Simulation summary

Crystal; Space group; Theory; Result; experiment
Fe2Al13; P-1; r²SCAN; "d ln M/d ln V 1.93; K 99.6 GPa"; -
VN(100) (Fm-3m)/Ge(100) (Fd-3m); -; r2SCAN+rVV10; "minimum interfacial distance 2.55 Å; interface dipole -0.84 eV"; -
nickel sulfate; Cmcm, no. 63; r2SCAN+rVV10; volume 10.4 Å3/atom; volume = 10.68 Å³/atom (diffraction)
AuAgBa2Te2F2; P-4m2, no. 115; HSE06; CBM effective mass 0.28 m₀; -